Computed values

LiNbO3 (Pm), Hf substituting for Nb, 1 in 6 by HSE06 (remark: doubtful) -> computed widest gap near the Fermi level 2.353 eV [measured: undoped LiNbO3 (R3c): optical gap = 3.8 eV (single crystal, onset of fundamental absorption, approximate)]
Cd5HgS6 (P2, no. 3), chlorine incorporated on the sulfur sublattice (next to 4 Cd), 1 in 12 by HSE06 -> computed widest gap near the Fermi level 1.598 eV, computed gap between filled and empty levels 0.000 eV
antifluorite magnesium germanide (Fm-3m, no. 225), tellurium incorporated on the magnesium sublattice, 1 in 32 by DD-r²SCANH -> computed widest gap near the Fermi level 0.689 eV, computed gap between filled and empty levels 0.689 eV [measured: undoped Mg2Ge (Fm-3m): band gap = 0.57 eV (optical indirect gap)]
Be2Zn3SSe4 (I-4m2, no. 119) by SOGGA11 -> computed widest gap near the Fermi level 1.946 eV, computed gap between filled and empty levels 1.946 eV
InCrGaF6 (C2), neutral In interstitial, 27-atom cell by DD-RSH-CAM -> computed widest gap near the Fermi level 3.688 eV, computed gap between filled and empty levels 3.688 eV, net spin moment of the cell 11 μB, largest spin moment on one atom 3.358 μB
Ga6P5As (P31m, no. 157), germanium incorporated on the phosphorus sublattice (site 1 of 2), 1 in 15 by r²SCAN+D3(BJ) -> computed widest gap near the Fermi level 1.431 eV, computed gap between filled and empty levels 0.000 eV
InSbO3, germanium incorporated on the indium sublattice in a sheet, 1 in 6 by HSE06 -> computed widest gap near the Fermi level 2.839 eV, computed gap between filled and empty levels 0.871 eV, net spin moment of the cell 1 μB, largest spin moment on one atom 0.312 μB
tetragonal zircon BiVO4 (I41/amd), Ir substituting for Bi, 1 in 6 by HSE06 -> computed widest gap near the Fermi level 2.912 eV, computed gap between filled and empty levels 2.912 eV
CsK2InCl6 (R3, no. 146), neutral indium vacancy, 40-atom cell by HSEsol -> computed widest gap near the Fermi level 2.460 eV, computed gap between filled and empty levels 2.460 eV, net spin moment of the cell 3 μB, largest spin moment on one atom 0.456 μB
CdZn3SeTe3 (R3m), Bi substituting for Te (site 3 of 3), 1 in 12 by RS-DDH (remark: doubtful: a missing or small moment may come from starting with too little spin, or none) -> computed widest gap near the Fermi level 0.745 eV, computed gap between filled and empty levels 0.000 eV, net spin moment of the cell 0.000 μB, largest spin moment on one atom 0.000 μB
Mg3Al2Se6 (R3, no. 146), copper incorporated on the magnesium sublattice, 1 in 9 by DD-r²SCANH -> computed widest gap near the Fermi level 2.009 eV, computed gap between filled and empty levels 1.774 eV, net spin moment of the cell 1 μB, largest spin moment on one atom 0.360 μB
Cd4Hg3ZnS8 (Pm, no. 6), indium incorporated on the mercury sublattice (site 3 of 3), 8.33% In by HSE06 -> computed widest gap near the Fermi level 1.372 eV, computed gap between filled and empty levels 0.000 eV